According to r²SCAN+D3(BJ), PdNa2S2 [Immm, orthorhombic] has a calculated Eg (direct) of 1.474 eV.

According to r²SCAN+rVV10, SnBaSb2 [I4/mcm, tetragonal] has a spectral width of the hyperbolic region of 0.00 eV, a chroma √(a*² + b*²) of 2, a L* of 73, a CIELAB a* of 2, a b* (yellowness/blueness) of -1 and a lowest plasma energy Ep over electric-field directions of 1.44 eV.

At the r²SCAN with HSE06 band edges level, calcium-site lithium in ZnCa5O6 [C2/m, monoclinic] (on the 4g position, fractional coordinates 0, 0.34, 0) shows a trap level Et − Ev (0/-1) of 0.96 eV and a trap depth Ec − Et (0/-1) of 4.18 eV.

According to r2SCAN, Am [Fm-3m, cubic] (remark: metallic, and in good metals electrons carry most of the heat) has a Pugh ratio (K/G) of 1.61, a longitudinal acoustic velocity of 1.89 km/s, a shear wave velocity of 1.10 km/s, a vm of 1.23 km/s, a Debye characteristic temperature of 113 K and a κ_min of 0.22 W/m-K. Experiment gives Am (P63/mmc) a Debye temperature of 121 K (calorimetric, limit T to 0 K).

According to HSE06, tantalum-site tungsten in wolframite-type TaScO4 [P2/c, monoclinic] has a no-phonon line energy for hole trapping by the defect in charge state 0 of 3.97 eV, a lattice relaxation energy for hole capture by the 0 charge state of 1.11 eV, an avg. phonon energy (h⁺ capture at q = 0) of 87 meV, a lower bound to the Huang-Rhys S factor for hole capture at a centre in charge state 0 of 12.7, a classical barrier ΔEb for non-radiative hole capture in the 0 charge state of 1.83 eV and a peak emission energy Eem for hole capture at charge 0 (if radiative) of 2.86 eV.

According to r2SCAN, Nb on W's site next to a vacancy of Se in 2H-WSe2 [P63/mmc] has a lowest obtained energy ΔE_min at 4.14 Å defect spacing and charge -1, measured from the closest-pair configuration of 0.03 eV, a lowest obtained energy ΔE_min at 4.81 Å defect spacing and charge -1, measured from the closest-pair configuration of 0.09 eV and a lowest obtained energy ΔE_min at 5.28 Å defect spacing and charge -1, measured from the closest-pair configuration of 0.03 eV.

According to r²SCAN+SOC, MgCa5Cl12 [C2/m, monoclinic] has a valence-band spin-splitting energy of 0.00 meV, a spin-splitting parameter α of the valence band of 0.00 eV Å, a spin-orbit-induced spin splitting in the conduction band of 0.00 meV and a conduction-band spin-splitting coefficient α of 0.00 eV Å.

At the r2SCAN level, AuLi4Br5 [R3m, rhombohedral] shows an electron effective mass of 0.50 mₑ.

According to r2SCAN, Zn2SnTl2Te4 [C2/m, monoclinic] (lattice fixed to that of Cs2SnZn2Te4) has a calculated Eg (direct) of 1.019 eV.

At the PBEsol level, Mo3S3SeTe2 [Cm, monoclinic] shows an orientationally averaged effective hole mass (harmonic average) of 0.969 mₑ.

At the r²SCAN+rVV10 level, Tc(10-11) on a MgAl2O4(111) substrate (remark: this method failed a lab check: work of separation) shows a separation work of 2.56 J/m².

At the HSE12 level, lead-site tin in PbS [P63/mmc, hexagonal] (1/18 substitution) shows a calculated max. energy gap near EF of 0.392 eV and a calculated energy separation between the highest filled and lowest empty states of 0.392 eV. Measurements on undoped PbS (Fm-3m) find a band gap of 0.41 eV (powder, diffuse reflectance).

At the r²SCAN+SOC level, Ga4BaO7 [C2/c, monoclinic] shows a r2SCAN Eg w/ SOC of 3.09 eV.

At the r2SCAN level, novgorodovaite (Ca2(C2O4)Cl2·2H2O) (evaluated at temperature T = 300 K) shows a cubic-to-harmonic force ratio in percent at classical thermal displacements of 15.

At the SOGGA level, TaZrGe2Si2 [C2/m, monoclinic] shows a density of electronic states g(E) within roughly 0.2 eV on either side of the Fermi level of 0.494 states/eV per atom.

At the r2SCAN level, ScY [C2/m, monoclinic] shows a mean Bader charge on yttrium atoms of 0.52 e.

At the HSE06 level, c-BAs shows a valence band complexity factor Nv*K* from HSE06 of 2.1, a smallest principal hole effective mass (HSE06) of 0.33 mₑ, a HSE06-calculated hole mass mh along the highest-mass direction of 0.33 mₑ, a HSE06 minimum direct VB1–VB2 splitting near the VBM of 0.00 eV, an assured p-type complexity factor at the HSE06 level of 2.1 and an assured HSE06 hole DOS effective mass of 0.55 mₑ.

At the r2SCAN level, Pt2Rh8Fe [C2/m, monoclinic] shows a bulk elastic modulus of 266 GPa.

At the rev-vdW-DF2 level, palladium-site germanium in delta-Al3Pd2 (3.57% Ge substitution) shows a density of electronic states g(E) within roughly 0.4 eV on either side of the Fermi level of 0.221 states/eV per atom.

According to r²SCAN+rVV10, Rb2Ag2NpSe4 [C2/m] has an electron effective mass of 6.50 mₑ.

According to r2SCAN, the (11-20) facet of wurtzite BeTe [P63mc, hexagonal] (terminated by BeTe over BeTe, from the bulk band edges) has a surface ionization energy of 5.28 eV.

At the r²SCAN with HSE06 band edges level, antimony-site tungsten in DyBa2SbO6 [Fm-3m, cubic] (remark: further charges may be stable) shows a luminescence band width at 300 K for capture of a hole by the defect with charge 0 of 0.70 eV.

At the r2SCAN level, Mn3VHf2 [R-3m, rhombohedral] shows a DOS(EF) of 0.62 per eV per atom.

At the r²SCAN+rVV10 level, CsCoPuSe3 [Cmcm] shows a total magnetic moment per atom of 0.00 Bohr magnetons per atom.

At the r2SCAN level, NiBiTe [Pmn21, orthorhombic] shows a mean Bader charge on bismuth atoms of 0.34 e, a mean Bader charge on nickel atoms of -0.07 e and a mean Bader charge on tellurium atoms of -0.27 e.

At the HSE06 level, Lu3AlO [Pm-3m] shows a calculated electronic band gap of 0.00 eV.

According to r²SCAN+rVV10, Mn3Se2S4 [P3m1] has a Drude plasma energy ħΩ_p of 1.03 eV, an rms band velocity at the Fermi level of 2.15 ×10⁵ m/s, a ρλ of 108 ×10⁻¹⁶ Ω m², a lowest plasma frequency ωp of 1.00 eV, a largest principal plasma frequency of 1.05 eV and a resistivity scaling figure of merit ρλ for the best axis of 108 ×10⁻¹⁶ Ω m².

At the r2SCAN level, Ga2Cu4La3 [C2/m, monoclinic] shows a 4s orbital population per Ga atom (occupied states) of 1.3, a centroid of the occupied Ga 4s PDOS (EF = 0) of -6.26 eV, a 4p orbital population per Ga atom (occupied states) of 2.4 and a centroid of the occupied Ga 4p PDOS (EF = 0) of -2.04 eV.

According to vdW-DF-cx, PdTeBr [C2/m, monoclinic] (remark: doubtful: the gap is so narrow that the bands may be inverted) has an orientationally averaged effective hole mass (harmonic average) of 0.550 mₑ.

At the HSE06 level, AlSc3Li4Se8 [R-3m, rhombohedral] shows a calculated electronic band gap of 1.61 eV.

According to r²SCAN+rVV10, non-crystalline Te0.81As0.19 has a mass density of 5.593 g/cm^3, an average CN of 2.383, an average bond distance of 2.761 Å and a formation energy per atom (E_form) of 0.122 eV/atom.

According to r2SCAN, In2Mg2S5 [P-3m1, trigonal] has a shear elastic modulus of 17 GPa and an E-modulus of 43 GPa.